DFT results

1. Ca3Au4Ga7 (C2/m): r²SCAN plasma frequency ωp 4.15 eV, Fermi-surface rms average of vF 6.24 ×10⁵ m/s, λ × ρ0 19.2 ×10⁻¹⁶ Ω m², minimum unscreened plasma frequency 3.29 eV, plasma frequency along the direction where it is highest 5.04 eV, product of resistivity and electron mean free path along the most favourable axis 13.6 ×10⁻¹⁶ Ω m²
2. BaIrInGe (P4/nmm, No. 129): r²SCAN plasma frequency ωp 4.63 eV, Fermi-surface rms average of vF 9.52 ×10⁵ m/s, λ × ρ0 23.8 ×10⁻¹⁶ Ω m², minimum unscreened plasma frequency 1.26 eV, plasma frequency along the direction where it is highest 5.59 eV, product of resistivity and electron mean free path along the most favourable axis 16.6 ×10⁻¹⁶ Ω m²
3. Pd5AuP (P4/mmm): r²SCAN plasma frequency ωp 5.22 eV, Fermi-surface rms average of vF 6.12 ×10⁵ m/s, λ × ρ0 11.9 ×10⁻¹⁶ Ω m², minimum unscreened plasma frequency 4.52 eV, plasma frequency along the direction where it is highest 5.54 eV, product of resistivity and electron mean free path along the most favourable axis 10.8 ×10⁻¹⁶ Ω m²
4. CaSc4Sb5 (Immm, No. 71): r²SCAN+rVV10 plasma frequency ωp 2.68 eV, Fermi-surface rms average of vF 5.61 ×10⁵ m/s, λ × ρ0 40.7 ×10⁻¹⁶ Ω m², minimum unscreened plasma frequency 1.94 eV, plasma frequency along the direction where it is highest 3.06 eV, product of resistivity and electron mean free path along the most favourable axis 31.8 ×10⁻¹⁶ Ω m²
5. Sc5PtAu2 (Pbam, No. 55): r²SCAN plasma frequency ωp 2.17 eV, Fermi-surface rms average of vF 2.19 ×10⁵ m/s, λ × ρ0 24.9 ×10⁻¹⁶ Ω m², minimum unscreened plasma frequency 1.33 eV, plasma frequency along the direction where it is highest 2.73 eV, product of resistivity and electron mean free path along the most favourable axis 17.5 ×10⁻¹⁶ Ω m²
6. Ni6Cu5Ga (Immm, No. 71): r²SCAN plasma frequency ωp 5.00 eV, Fermi-surface rms average of vF 4.20 ×10⁵ m/s, λ × ρ0 9.04 ×10⁻¹⁶ Ω m², minimum unscreened plasma frequency 4.58 eV, plasma frequency along the direction where it is highest 5.27 eV, product of resistivity and electron mean free path along the most favourable axis 8.31 ×10⁻¹⁶ Ω m²
7. Pd8Sn (I4/mmm, No. 139): r²SCAN plasma frequency ωp 5.45 eV, Fermi-surface rms average of vF 3.99 ×10⁵ m/s, λ × ρ0 8.21 ×10⁻¹⁶ Ω m², minimum unscreened plasma frequency 5.19 eV, plasma frequency along the direction where it is highest 5.92 eV, product of resistivity and electron mean free path along the most favourable axis 6.94 ×10⁻¹⁶ Ω m²
8. La4AsP2Te (P2/m): r²SCAN+rVV10 plasma frequency ωp 3.25 eV, Fermi-surface rms average of vF 6.74 ×10⁵ m/s, λ × ρ0 31.5 ×10⁻¹⁶ Ω m², minimum unscreened plasma frequency 3.15 eV, plasma frequency along the direction where it is highest 3.39 eV, product of resistivity and electron mean free path along the most favourable axis 29.5 ×10⁻¹⁶ Ω m²
9. YTiAl4 (F-43m, No. 216): r²SCAN plasma frequency ωp 2.75 eV, Fermi-surface rms average of vF 4.04 ×10⁵ m/s, λ × ρ0 29.5 ×10⁻¹⁶ Ω m², transport spin polarisation -86 %
10. Ta4Zn5 (I4/mmm, No. 139): r²SCAN plasma frequency ωp 4.59 eV, Fermi-surface rms average of vF 5.55 ×10⁵ m/s, λ × ρ0 13.8 ×10⁻¹⁶ Ω m², minimum unscreened plasma frequency 3.41 eV, plasma frequency along the direction where it is highest 6.33 eV, product of resistivity and electron mean free path along the most favourable axis 7.17 ×10⁻¹⁶ Ω m²
11. Ti3NbN (C2/m): r²SCAN plasma frequency ωp 2.65 eV, Fermi-surface rms average of vF 1.97 ×10⁵ m/s, λ × ρ0 15.3 ×10⁻¹⁶ Ω m², minimum unscreened plasma frequency 2.39 eV, plasma frequency along the direction where it is highest 3.03 eV, product of resistivity and electron mean free path along the most favourable axis 12.1 ×10⁻¹⁶ Ω m²
12. Pd3AuB (C2/m, No. 12): r²SCAN plasma frequency ωp 5.88 eV, Fermi-surface rms average of vF 7.78 ×10⁵ m/s, λ × ρ0 11.7 ×10⁻¹⁶ Ω m², minimum unscreened plasma frequency 5.43 eV, plasma frequency along the direction where it is highest 6.30 eV, product of resistivity and electron mean free path along the most favourable axis 10.5 ×10⁻¹⁶ Ω m²
13. MnSnSb (Fmmm): r²SCAN plasma frequency ωp 4.10 eV, Fermi-surface rms average of vF 5.23 ×10⁵ m/s, λ × ρ0 16.8 ×10⁻¹⁶ Ω m², minimum unscreened plasma frequency 3.64 eV, plasma frequency along the direction where it is highest 4.48 eV, product of resistivity and electron mean free path along the most favourable axis 15.6 ×10⁻¹⁶ Ω m²
14. BaAu2GaGe (I-4m2): r²SCAN plasma frequency ωp 5.13 eV, Fermi-surface rms average of vF 7.35 ×10⁵ m/s, λ × ρ0 14.7 ×10⁻¹⁶ Ω m², minimum unscreened plasma frequency 3.23 eV, plasma frequency along the direction where it is highest 5.85 eV, product of resistivity and electron mean free path along the most favourable axis 11.5 ×10⁻¹⁶ Ω m²
15. La2BiAs (P63/mmc, No. 194): r²SCAN+rVV10 plasma frequency ωp 1.26 eV, Fermi-surface rms average of vF 4.09 ×10⁵ m/s, λ × ρ0 130 ×10⁻¹⁶ Ω m², minimum unscreened plasma frequency 1.06 eV, plasma frequency along the direction where it is highest 1.35 eV, product of resistivity and electron mean free path along the most favourable axis 116 ×10⁻¹⁶ Ω m²
16. Ti5Ni4P4 (I4/m, No. 87): r²SCAN plasma frequency ωp 2.81 eV, Fermi-surface rms average of vF 2.25 ×10⁵ m/s, λ × ρ0 15.0 ×10⁻¹⁶ Ω m², minimum unscreened plasma frequency 2.56 eV, plasma frequency along the direction where it is highest 3.24 eV, product of resistivity and electron mean free path along the most favourable axis 11.5 ×10⁻¹⁶ Ω m²
17. Sc2MnPd5 (Pbam, No. 55): r²SCAN plasma frequency ωp 2.74 eV, Fermi-surface rms average of vF 3.33 ×10⁵ m/s, λ × ρ0 28.5 ×10⁻¹⁶ Ω m², minimum unscreened plasma frequency 2.50 eV, plasma frequency along the direction where it is highest 2.93 eV, product of resistivity and electron mean free path along the most favourable axis 24.5 ×10⁻¹⁶ Ω m²
18. Sr3Pd2Sn4 (C2/m, No. 12): r²SCAN plasma frequency ωp 2.33 eV, Fermi-surface rms average of vF 4.68 ×10⁵ m/s, λ × ρ0 45.3 ×10⁻¹⁶ Ω m², minimum unscreened plasma frequency 1.99 eV, plasma frequency along the direction where it is highest 2.60 eV, product of resistivity and electron mean free path along the most favourable axis 37.6 ×10⁻¹⁶ Ω m²
19. Ba3Mn2O6 (I4/mmm, No. 139): r²SCAN+U plasma frequency ωp 1.22 eV, Fermi-surface rms average of vF 2.32 ×10⁵ m/s, λ × ρ0 94.0 ×10⁻¹⁶ Ω m², minimum unscreened plasma frequency 0.01 eV, plasma frequency along the direction where it is highest 1.50 eV, product of resistivity and electron mean free path along the most favourable axis 62.7 ×10⁻¹⁶ Ω m²
20. Nb2WGa2 (P4/mbm, No. 127): r²SCAN plasma frequency ωp 2.65 eV, Fermi-surface rms average of vF 3.77 ×10⁵ m/s, λ × ρ0 28.3 ×10⁻¹⁶ Ω m², minimum unscreened plasma frequency 2.32 eV, plasma frequency along the direction where it is highest 2.81 eV, product of resistivity and electron mean free path along the most favourable axis 26.8 ×10⁻¹⁶ Ω m²
21. Fe19GaN5 (P4/m, No. 83): r²SCAN plasma frequency ωp 2.63 eV, Fermi-surface rms average of vF 2.37 ×10⁵ m/s, λ × ρ0 20.9 ×10⁻¹⁶ Ω m², minimum unscreened plasma frequency 2.44 eV, plasma frequency along the direction where it is highest 2.96 eV, product of resistivity and electron mean free path along the most favourable axis 15.0 ×10⁻¹⁶ Ω m²
22. Y2Zn2In3 (Cmcm, No. 63): r²SCAN plasma frequency ωp 3.01 eV, Fermi-surface rms average of vF 5.57 ×10⁵ m/s, λ × ρ0 32.8 ×10⁻¹⁶ Ω m², minimum unscreened plasma frequency 2.14 eV, plasma frequency along the direction where it is highest 4.15 eV, product of resistivity and electron mean free path along the most favourable axis 17.9 ×10⁻¹⁶ Ω m²
23. Zr4Fe2Al5 (P2/m): r²SCAN plasma frequency ωp 3.09 eV, Fermi-surface rms average of vF 3.71 ×10⁵ m/s, λ × ρ0 20.3 ×10⁻¹⁶ Ω m², minimum unscreened plasma frequency 2.57 eV, plasma frequency along the direction where it is highest 3.75 eV, product of resistivity and electron mean free path along the most favourable axis 14.5 ×10⁻¹⁶ Ω m²
24. PtTe2 (P63mc): r²SCAN+rVV10 plasma frequency ωp 2.33 eV, Fermi-surface rms average of vF 4.21 ×10⁵ m/s, λ × ρ0 40.6 ×10⁻¹⁶ Ω m², minimum unscreened plasma frequency 2.29 eV, plasma frequency along the direction where it is highest 2.42 eV, product of resistivity and electron mean free path along the most favourable axis 40.5 ×10⁻¹⁶ Ω m²; vs lab value: PtTe2 (P-3m1): plasma energy = 3.43 eV (in the basal plane, at 10 K, from infrared reflectivity, on a single crystal)
25. MnAl2 (Cmcm, No. 63): r²SCAN plasma frequency ωp 3.45 eV, Fermi-surface rms average of vF 4.13 ×10⁵ m/s, λ × ρ0 18.4 ×10⁻¹⁶ Ω m², minimum unscreened plasma frequency 2.16 eV, plasma frequency along the direction where it is highest 4.18 eV, product of resistivity and electron mean free path along the most favourable axis 13.6 ×10⁻¹⁶ Ω m²
26. ScTi5Fe6 (Immm, No. 71): r²SCAN plasma frequency ωp 4.06 eV, Fermi-surface rms average of vF 6.44 ×10⁵ m/s, λ × ρ0 19.6 ×10⁻¹⁶ Ω m², minimum unscreened plasma frequency 3.78 eV, plasma frequency along the direction where it is highest 4.20 eV, product of resistivity and electron mean free path along the most favourable axis 18.3 ×10⁻¹⁶ Ω m²
27. SrAu8Bi3 (P3m1, No. 156): r²SCAN plasma frequency ωp 3.07 eV, Fermi-surface rms average of vF 6.37 ×10⁵ m/s, λ × ρ0 34.5 ×10⁻¹⁶ Ω m², minimum unscreened plasma frequency 2.60 eV, plasma frequency along the direction where it is highest 3.28 eV, product of resistivity and electron mean free path along the most favourable axis 30.2 ×10⁻¹⁶ Ω m²
28. Nb2As (Pnma, No. 62): r²SCAN plasma frequency ωp 3.80 eV, Fermi-surface rms average of vF 4.28 ×10⁵ m/s, λ × ρ0 16.2 ×10⁻¹⁶ Ω m², minimum unscreened plasma frequency 3.43 eV, plasma frequency along the direction where it is highest 4.34 eV, product of resistivity and electron mean free path along the most favourable axis 13.5 ×10⁻¹⁶ Ω m²
29. Nb3Mn8Rh (P3m1, No. 156): r²SCAN plasma frequency ωp 0.86 eV, Fermi-surface rms average of vF 0.75 ×10⁵ m/s, λ × ρ0 55.3 ×10⁻¹⁶ Ω m², minimum unscreened plasma frequency 0.84 eV, plasma frequency along the direction where it is highest 0.87 eV, product of resistivity and electron mean free path along the most favourable axis 53.5 ×10⁻¹⁶ Ω m²
30. NbCoRu (C2/m, No. 12): r²SCAN plasma frequency ωp 3.23 eV, Fermi-surface rms average of vF 2.87 ×10⁵ m/s, λ × ρ0 14.8 ×10⁻¹⁶ Ω m², minimum unscreened plasma frequency 2.93 eV, plasma frequency along the direction where it is highest 3.66 eV, product of resistivity and electron mean free path along the most favourable axis 11.6 ×10⁻¹⁶ Ω m²
31. Ca3Rh2Zn3 (Cmcm, No. 63): r²SCAN plasma frequency ωp 3.27 eV, Fermi-surface rms average of vF 4.39 ×10⁵ m/s, λ × ρ0 22.7 ×10⁻¹⁶ Ω m², minimum unscreened plasma frequency 2.49 eV, plasma frequency along the direction where it is highest 4.03 eV, product of resistivity and electron mean free path along the most favourable axis 17.3 ×10⁻¹⁶ Ω m²
32. ordered SrMg0.5Zn0.5Cu (Ibam, No. 72): r²SCAN plasma frequency ωp 4.19 eV, Fermi-surface rms average of vF 5.60 ×10⁵ m/s, λ × ρ0 17.3 ×10⁻¹⁶ Ω m², minimum unscreened plasma frequency 2.69 eV, plasma frequency along the direction where it is highest 5.09 eV, product of resistivity and electron mean free path along the most favourable axis 12.1 ×10⁻¹⁶ Ω m²